fluorite-type Ga$_2$Au (-2.4% uniaxial strain along [001]) was studied in CHGNet 0.3.0 (machine-learned potential), where its lowest optical phonon at the zone centre (negative if imaginary) equals 37.79 cm⁻¹.
Within rev-vdW-DF2, V3Sb (Pm-3n) (on the lattice of Nb3Sb) (remark: doubtful) is found to have a density of states within about 0.2 eV of the Fermi level of 0.829 states/eV per atom.
Mg paired with O in AlN was studied in VASP (PBE+U), where its level above the valence edge equals 0.1350 eV, its log10 of the hole capture coefficient equals -8.14 cm³/s, its DLTS peak temperature equals 83.4 K and its luminescence energy equals 4.90 eV.
the orthorhombic AlIn$_2$As$_2$Sb(100) surface (Imm2, #44) (8.5 Å film) was studied in WC, where its surface electron affinity equals 3.79 eV.
Within r²SCAN+rVV10, rhombohedral RhSc$_3$O$_6$ (R3, #146) is found to have a volume of 11.3 Å³/atom.
rhombohedral In$_2$Mg$_3$N (R$\bar{3}$m, #166) was studied in DFT (r2SCAN), where its density equals 4.65 g/cm³, its energy above competing phases equals 39 meV/atom, its cohesive energy equals 2.87 eV/atom and its states at Fermi level equals 0.26 per eV per atom.
fcc Pt (+3% biaxial strain in the (001) plane, other dimensions held) was studied in DFT (PBEsol), where its density of states within about 0.2 eV of the Fermi level equals 1.933 states/eV per atom, its mean Fermi velocity equals 3.941 10⁵ m/s, its Drude plasma energy (mean over directions) equals 8.338 eV, its Drude plasma energy (in the basal plane) equals 8.327 eV, its Drude plasma energy (along c) equals 8.361 eV and its resistivity times mean free path, ρλ (mean over directions) equals 3.649 10⁻¹⁶ Ω m². As measured, unstrained Pt (Fm-3m) has a plasma energy of 5.15 eV (Drude fit by eye to infrared optical constants) and a plasma energy of 6.6 eV (300 K, infrared Drude fit).
monoclinic CrAgO$_2$ (C2/m, #12) (+1.5% biaxial strain in the (010) plane, other dimensions held) was studied in SevenNet-l3i5 (machine-learned potential) (remark: doubtful), where its energy relative to the unstrained cell equals 5.883 meV/atom and its mean in-plane stress, positive in tension equals 4.800 GPa.
rhombohedral LuKS$_2$ (R$\bar{3}$m, #166) was studied in r²SCAN, of the electrons alone, at long wavelengths, where its refractive index equals 2.128 and its birefringence equals 0.256.
Within DFT (r2SCAN), β-Sn (+2.4% biaxial strain in the (001) plane) is found to have a lowest optical phonon at the zone centre (negative if imaginary) of 42.77 cm⁻¹.
Within r²SCAN+U, monoclinic Ti$_7$O$_9$ (C2/m, #12) is found to have a density of 4.56 g/cm³, an energy above competing phases of 45 meV/atom and a states at Fermi level of 0.20 per eV per atom.
Ra4CrSe5 (P4/nmm) was studied in r²SCAN+rVV10 (remark: the magnetic order is undecided), where its largest atomic moment equals 3.44 μB, its magnetisation equals 0.13 T, its size of the spin polarisation at Fermi level equals 100 % and its lead of parallel spins over the best other order equals 0.0 meV per magnetic atom.
Within DFT (PBEsol), B1 MgO is found to have a formation energy of -2.82 eV/atom. When MgO (Fm-3m) is measured, the formation enthalpy is -601.6 kJ/mol, or -3.118 eV/atom (298 K, microcrystal).
alpha-MnS (Fm$\bar{3}$m, #225) was studied in r²SCAN+rVV10 (remark: not the ground state), where its volume equals 17.6 Å³/atom. Experiment gives it a volume of 17.82 Å³/atom (diffraction).
rhombohedral WLiNaO$_4$ (R$\bar{3}$, #148) was studied in hybrid DFT (HSE06), where its calculated least direct gap equals 6.54 eV, its density equals 4.14 g/cm³ and its energy above competing phases equals 9 meV/atom.
AlB2-type ScB$_2$ (P6/mmm, #191) (at 1.5 GPa) was studied in DFT (r2SCAN) (remark: without LO-TO splitting), where its highest zone-center phonon frequency equals 766 cm-1.
Within DFT (r2SCAN), Li2SiO3 (Cmc21) is found to have a mean electron effective mass of 0.57 m_e.
tetragonal ZnHg$_2$SrO$_4$ (I4/mcm, #140) was studied in DFT (r2SCAN), where its net magnetic moment equals 0.00 μB/atom.
rhombohedral WVZrC$_2$ (R3m, #160) was studied in DFT (r2SCAN), where its density of states within about 0.2 eV of the Fermi level equals 0.299 states/eV per atom, its shear modulus (Hill average) equals 143.1 GPa, its Young's modulus (Hill average) equals 357.9 GPa, its elastic constant C11 equals 436.3 GPa, its elastic constant C12 equals 108.4 GPa and its elastic constant C13 equals 152.2 GPa.
Within DFT (r2SCAN), monoclinic ScLuLi$_2$O$_4$ (P2/c, #13) is found to have a density of 5.71 g/cm³, an energy above competing phases of 65 meV/atom and a cohesive energy of 6.01 eV/atom.
Within DFT (r2SCAN), rhombohedral MoWGe (R3m, #160) is found to have a lowest optical phonon at the zone centre (negative if imaginary) of 93.31 cm⁻¹, a resistivity from phonons at 300 K (in the basal plane) of 56.58 μΩ cm, a resistivity from phonons at 300 K (along c) of 86.79 μΩ cm, an electron-phonon coupling constant λ of 0.950 and an electrons' mean free path at 300 K of 2.571 nm.
Within r²SCAN+rVV10, orthorhombic Bi$_4$O$_7$ (Pna2$_1$, #33) is found to have a density of 9.43 g/cm³, an energy above competing phases of 8 meV/atom and a cohesive energy of 3.99 eV/atom.
A film with its surfaces parallel to the (001) planes of Si (about 10 Å thick, with Pb for the outermost Si) was studied in DFT (PBEsol), where its calculated band gap equals 0.00 eV.
tetragonal Pd$_2$SrSi$_2$ (I4/mmm, #139) was studied in DFT-LDA, where its volume equals 17.7 Å³/atom.